First-principles data

At the DFT (PBE) level, antiperovskite PbCa3O shows a volume of 23.1 A^3/atom. When it is measured, the volume is 22.77 Å³/atom (diffraction).
According to PET-OMAD-S+D3(BJ) (machine-learned potential), a sheet of Ga2SeS [P-3m1] (4 layers) has a cleavage energy of 0.43 J/m².